double perovskite strontium aluminum tantalate (Fm-3m) / r2SCANh / calculated minimum vertical band gap 5.032 eV
CsSbF4 (Pbam), 121Sb Mössbauer spectrum / r2SCAN / average isomer shift relative to InSb -5.37 mm/s
Sc3ZrSb2 (scandium zirconium antimonide) (P-4m2) / r2SCAN / resistivity ρ at 300 K 48 μΩ·cm
Sr-Pd-Au compound Sr2PdAu2 (C2/m) / r2SCAN / L* value 72 / CIELAB a* (+ red, − green) -1 / CIE b* 4 / CIELAB chroma C* 4
Cu5O(PO4)3 (P21/m) / r2SCAN / mean Bader basin volume V_Bader of Cu 10.2 Å^3 / mean Bader basin volume V_Bader of P 2.8 Å^3 / mean Bader basin volume V_Bader of O 13.8 Å^3
ZnCdSe (Zn fraction 0.0625)/Zn0.5625Cd0.3125Mg0.125Se interface on InP(001) / HSE06 + SOC / CBM of Zn0.5625Cd0.3125Mg0.125Se relative to Zn0.0625Cd0.9375Se 0.509 eV / VBM of Zn0.0625Cd0.9375Se relative to Zn0.5625Cd0.3125Mg0.125Se 0.131 eV / calculated band gap E_g of Zn0.0625Cd0.9375Se 1.36 eV / calculated band gap E_g of Zn0.5625Cd0.3125Mg0.125Se 2.00 eV
sulvanite Cu3VS4 (P-43m) / PBE / E_f -0.6 eV per atom
Ba4TiSn3Si12O36 (P312) / r2SCAN / E_f -3.0 eV per atom
YInAl2N4 (yttrium indium aluminum nitride) (I-4) / PBEsol / E_f -1.1 eV per atom
Ce-Au-Cd compound CeAuCd (P-62m) / r2SCAN / R at λ = 450 nm 54 % / R at λ = 550 nm 52 % / R at λ = 633 nm 58 % / R at λ = 650 nm 59 %
Mn-Rh-Pt-Ga compound MnRhPtGa (F-43m), with the lattice vectors of MnRhPtAl / WC / magnetic moment 1.1 μ_B/atom
BaNiZnH6 (barium nickel zinc hydride) (P-6m2) / PBEsol+SOC / near-Fermi-level density of states (DOS, window half-width ≈ 0.2 eV) 0.104 states/eV per atom
zirconium trisulfide (Cmcm) / r2SCAN+rVV10 / E_f -1.4 eV per atom; vs expt.: ZrS3 (P21/m): formation enthalpy = -619.8 kJ/mol (powder, assessed value from Chemical Thermodynamics of Zirconium)
Rb2TlRhF6 (rubidium thallium rhodium fluoride) (Fm-3m) / HSE06 / ρ 5.075 g/cm^3 / mean nearest-neighbour distance 2.299 Å / unit-cell edge length a 9.186 Å / average distance from the Tl site to its 6 nearest neighbors 2.615 Å
Hf4SnPbAs6 (hafnium tin lead arsenide) (I-42m), under biaxial strain of -0.8% in the (100) plane / PBEsol / lowest optical-branch frequency at the BZ center (negative for an imaginary mode) 50.84 cm^-1
Fe3Pd (Pmmn) / HSEsol / magnetic moment 2.4 μ_B/atom
CaCd4Se4Te (Cm) / SevenNet-l3i5 (machine-learned potential) / θ_D from elastic constants 213.9 K
Ac2Be2SiO7 (P-421m) / r2SCAN + SOC / spin splitting of the valence band 0.00 meV / conduction-band spin splitting Δ_c 0.00 meV
CuZn2AlTe4 (copper zinc aluminum telluride) (I-42m), H_i / the study of a defect (r2SCAN, against HSE06's band edges) / defect formation energy at mid-gap under the most favorable growth conditions 1.79 eV
Lu2YAlO6 (lutetium yttrium aluminum oxide) (R-3) / PBEsol / CBM effective mass 0.44 m₀
BaLa2MnS5 (barium lanthanum manganese sulfide) (I4/mcm), evaluated at temperature T = 300 K / r2SCAN / cutoff frequency for 50% of the phonon heat transport in 100 nm grains 48 cm^-1 / cutoff frequency for 90% of the phonon heat transport in 100 nm grains 161 cm^-1
ScPdGe (P-62m) / r2SCAN / percent expansion of the a axis for 1% volume expansion 0.33 / percent expansion of the c axis for 1% volume expansion 0.35
LaBiOS2 (P4/nmm), electrons / r2SCAN + SOC (remark: The undoped crystal's own electrons and holes change the coefficient by 10 μV/K or more up to 10¹⁸ per cm³ at 600 K and up to 10¹⁹ at 900 K, and the second set's often at heavier doping and lower temperature too. Those values hang on the gap, and on giving electrons and holes the same relaxation time. r2SCAN usually makes a gap too narrow. HSE06 gives these bands a gap of 0.68 eV) / thermopower S with 1e+18 carriers/cm³ at 600 K -349 μV K⁻¹ / thermopower S with 1e+19 carriers/cm³ at 600 K -331 μV K⁻¹ / thermopower S with 1e+20 carriers/cm³ at 600 K -141 μV K⁻¹ / thermopower S with 1e+21 carriers/cm³ at 600 K -38 μV K⁻¹
TlTcO3 (thallium technetium oxide) (Pm-3m) / PBEsol+DMFT at 600 K, paramagnetic / ratio of the DMFT effective mass to the band mass 1.57 / Sommerfeld parameter γ per f.u. in dynamical mean-field theory (DMFT) 8.8 mJ/(mol K²) / maximum DMFT instantaneous local moment √⟨m_z²⟩ 1.87 μB / largest screened local moment along one axis from paramagnetic DMFT 0.61 μB / DMFT gap in the paramagnetic phase 0.0 eV
ThSc2Fe9 (R-3m) / r2SCAN / maximum local magnetic moment 2.61 μB / magnetization 1.21 T / magnitude of the spin polarization at the Fermi level 43 % / lowest energy among non-FM spin configurations, referenced to FM 76 meV per magnetic atom
BaSrMgTaO6 (F-43m) / HSE06 / calculated spin-resolved band gap (one channel) 6.17 eV
Ir-Ni-Ag-Al compound Ir2NiAgAl4 (Cmmm) / HSE06 / E_f -0.7 eV per atom
luzonite-type In0.25Ga0.75P, (100) facet, terminated by a half-occupied layer of Ga, with 2 P beneath / r2SCAN / surface energy γ 1.1 J m⁻²
KBaI2Br (Cmcm) / r2SCAN+rVV10 / V_zz(Br) -1.88 ×10²¹ V/m² / bromine electric field gradient (EFG) asymmetry parameter 0.79 / Br quadrupolar coupling constant C_Q (absolute value) 14.0 MHz / highest ν_NQR(Br) 7.71 MHz
C2H5KN3O4PS (P-1), holes / HSE06 + SOC (remark: The holes are so heavy that they may hop rather than move in bands, which the calculation assumes) / thermopower S with 1e+18 carriers/cm³ at 900 K 822 μV K⁻¹ / thermopower S with 1e+19 carriers/cm³ at 900 K 623 μV K⁻¹ / thermopower S with 1e+20 carriers/cm³ at 900 K 425 μV K⁻¹ / thermopower S with 1e+21 carriers/cm³ at 900 K 224 μV K⁻¹
CaRuRhSi2 (calcium ruthenium rhodium silicide) (I-4m2) / r2SCAN / imaginary part of the dielectric constant due to interband transitions at 0.5 eV 26 / imaginary part of the dielectric constant due to interband transitions at 0.75 eV 19 / imaginary part of the dielectric constant due to interband transitions at 1 eV 16 / imaginary part of the dielectric constant due to interband transitions at 1.25 eV 18 / imaginary part of the dielectric constant due to interband transitions at 1.5 eV 18 / imaginary part of the dielectric constant due to interband transitions at 2 eV 18
amorphous Zn58Ga33In9 oxide / r2SCAN (remark: a learned potential made the glass) / ε(0) 12.646